First-principles data

r²SCAN predicts that In<sub>7</sub>Mg<sub>2</sub> in P-31m, #162 has a colour CIELAB (L*) of 95, a colour CIELAB (a*) of 0.00, a colour CIELAB (b*) of -1 and a colour CIELAB (C*) of 1.
r²SCAN with HSE06 band edges gives C on Sb's site in half-Heusler HfCoSb in F-43m (in the growth that favours it most) a formation energy with Fermi level in mid gap of 5.34 eV.
r²SCAN gives MnWSc in Imma, #74 a mean spins with what they induce (Mn) of 1.49 μB.
r²SCAN with HSE06 band edges gives a missing strontium atom in In<sub>2</sub>Sr<sub>2</sub>O<sub>5</sub> in C2/m, #12 (remark: further charges may be stable) a unpaired electrons (charge +2) of 0.00, a unpaired electrons (charge 0) of 0.00, a unpaired electrons (charge -1) of 1 and a unpaired electrons (charge -2) of 0.00.
r²SCAN predicts that Ru<sub>2</sub>YbP<sub>2</sub> in I4/mmm, #139 has a mean Bader charge (Yb) of 1.48 e, a mean Bader charge (Ru) of -0.27 e and a mean Bader charge (P) of -0.47 e.
r²SCAN gives V3AuN in Pm-3m a colour CIELAB (L*) of 80, a colour CIELAB (a*) of -3, a colour CIELAB (b*) of 6 and a colour CIELAB (C*) of 7.
r²SCAN+U+rVV10 predicts that MnRb<sub>2</sub>Cl<sub>6</sub> in Fm-3m, #225 (evaluated at temperature T = 300 K) has a frequency below which heat is carried in 100 nm grains (50%) of 41 cm-1 and a frequency below which heat is carried in 100 nm grains (90%) of 80 cm-1.
r²SCAN gives AlZnNi<sub>14</sub> in Amm2, #38 a mean Bader basin volume (Ni) of 11.2 Å³, a mean Bader basin volume (Zn) of 11.2 Å³ and a mean Bader basin volume (Al) of 5.0 Å³.
HSE06 with spin–orbit coupling gives electrons as charge carriers in chalcopyrite ZnSiP<sub>2</sub> a Seebeck coefficient at 300 K (doping 1e+18 per cm³) of -419 μV/K, a Seebeck coefficient at 300 K (doping 1e+19 per cm³) of -239 μV/K, a Seebeck coefficient at 300 K (doping 1e+20 per cm³) of -119 μV/K and a Seebeck coefficient at 300 K (doping 1e+21 per cm³) of -33 μV/K.
r²SCAN predicts that a random substitutional alloy of Cu<sub>2</sub>Hg<sub>0.75</sub>Co<sub>0.25</sub>SnS<sub>4</sub> in I-42m, #121 has a mixing energy of 4.0 meV/atom, an interaction parameter of 0.171 eV per shared site, a net spin moment of 0.00 μB/atom, a density of 5.38 g/cm³ and a volume above Vegard's law of -0.1 %.
PBEsol predicts that Ta substituting for Nb in NbPt6In in P4/mmm (1 in 4) has a density of states within about 0.4 eV of the Fermi level of 0.376 states/eV per atom.
r²SCAN with HSE06 band edges predicts that nitrogen at the oxygen position in Ti<sub>2</sub>Bi<sub>2</sub>O<sub>7</sub> in C2/m, #12 (Wyckoff 4i, x = 0.39, y = 0, z = 0.77, growth conditions giving the defect its lowest formation energy) (remark: further charges may be stable) has a formation energy with Fermi level at valence band top (charge +3) of 1.56 eV, a formation energy with Fermi level at valence band top (charge +2) of 2.49 eV, a formation energy with Fermi level at valence band top (charge +1) of 2.97 eV, a formation energy with Fermi level at valence band top (charge 0) of 3.55 eV and a formation energy with Fermi level at valence band top (charge -1) of 4.45 eV.
r²SCAN predicts that AlCuGeS<sub>4</sub> in I-4, #82 has a shear modulus of 30 GPa and a Young's modulus of 76 GPa.
r²SCAN gives Ca<sub>2</sub>P<sub>2</sub>Se<sub>6</sub> in P2<sub>1</sub>/c, #14 (evaluated at temperature T = 600 K) a median free path (heat carriers) of 8.5 nm, a median speed (heat carriers) of 2.0 km/s and a median lifetime (heat carriers) of 3.9 ps.
Experimentally, SnCaO3 (Pnma) has a band gap of 4.6 eV (powder, diffuse reflectance). r²SCAN gives SnCaO<sub>3</sub> in R3c, #161 a computed band gap of 3.05 eV.
HSE06 with spin–orbit coupling gives electrons as charge carriers in BiTe<sub>2</sub> in C2/m, #12 a highest power factor over relaxation time (with a coefficient of at least 100 microvolt per K, 300 K) of 3.2 ×10¹⁰ W/(m K² s).
PBEsol gives SnSc<sub>2</sub>Se<sub>3</sub>S in Cm, #8 a formation energy of -1.37 eV/atom.
r²SCAN gives Al<sub>4</sub>Sc<sub>3</sub>La in Pmma, #51 a states at the Fermi level of 0.58 per eV per atom.
r²SCAN+rVV10 predicts that BaSrSn2Se4 in P2/m has an electron effective mass of 0.28 m_e.
WC gives ordered Ge<sub>0.5</sub>Si<sub>0.5</sub>O<sub>2</sub> in Cmmm, #65 (at a pressure of 9 GPa) a computed smallest direct gap of 3.564 eV.
r²SCAN gives the (01-12) surface of KMo6S8 in R-3 (ending in half a plane of S over Mo) a surface energy of 0.44 J/m2.
r²SCAN+rVV10 predicts that C<sub>11</sub>H<sub>12</sub>N<sub>2</sub>S in P-1, #2 has an electrons per atom (filled shells, S 3p) of 4.0 and a band centre from the valence band top (filled shells, S 3p) of -2.63 eV.
PBEsol predicts that Pd<sub>5</sub>La in P6/mmm, #191 has a formation energy of -0.55 eV/atom.
r²SCAN gives SrZn3In in I4mm (remark: metallic, and in good metals electrons carry most of the heat) a bulk over shear modulus of 2.51, a longitudinal sound speed of 3.67 km/s, a transverse sound speed of 1.87 km/s, a mean sound speed of 2.10 km/s, a Debye temperature of 223 K and a minimum lattice thermal conductivity of 0.52 W/(m K).
HSE06 predicts that C<sub>16</sub>H<sub>20</sub>CoN<sub>14</sub>S<sub>2</sub> in P-1, #2 has a computed band gap of 3.85 eV.
PBEsol predicts that Al<sub>4</sub>GaN<sub>2</sub>As<sub>3</sub> in I-4m2, #119 (lattice parameters set to GaAl<sub>4</sub>N<sub>2</sub>P<sub>3</sub> values) has a lowest optical phonon at the zone centre (negative if imaginary) of 48.13 cm⁻¹.
r²SCAN+rVV10 predicts that PdCoO<sub>2</sub>(0001) grown on Bi<sub>2</sub>GeTe<sub>4</sub>(0001) has a shortest distance across of 2.47 Å.
HSE06 gives TlCsGeS<sub>3</sub> in P-1, #2 a computed least direct gap of 2.94 eV, a computed band gap with spin-orbit coupling of 2.61 eV and a computed least direct gap with spin-orbit coupling of 2.86 eV.
HSE06 predicts that the iron interstitial in a-Al<sub>2</sub>O<sub>3</sub> (remark: this method missed its lab check; a learned potential made the glass) has a standard deviation over sites of the vertical level above valence band (charge +3 to +2) of 0.35 eV, a standard deviation over sites of the vertical level above valence band (charge +2 to +1) of 0.43 eV, a standard deviation over sites of the vertical level above valence band (charge +1 to +2) of 0.60 eV and a standard deviation over sites of the vertical level above valence band (charge 0 to +1) of 0.42 eV.
r²SCAN gives GaZnCaSr in Amm2, #38 a plasma frequency of 3.28 eV, a rms Fermi velocity of 3.89 ×10⁵ m/s, a resistivity times mean free path of 20.2 ×10⁻¹⁶ Ω m², a lowest plasma frequency of 2.13 eV, a highest plasma frequency of 4.38 eV and a resistivity times mean free path along best axis of 12.9 ×10⁻¹⁶ Ω m².
r²SCAN+U predicts that Li3Cu3Ni2O8 in R-3m has a magnetic moment of 0.38 μB/atom.
r²SCAN+U gives CoSbAsO<sub>6</sub> in P-31c, #163 a quadrupole coupling size (Sb) of 93.9 MHz, a highest NQR line (Sb) of 28.2 MHz, a field gradient Vzz (As) of 1.95 ×10²¹ V/m², a field gradient's asymmetry (As) of 0.00, a quadrupole coupling size (As) of 14.7 MHz and a highest NQR line (As) of 7.34 MHz.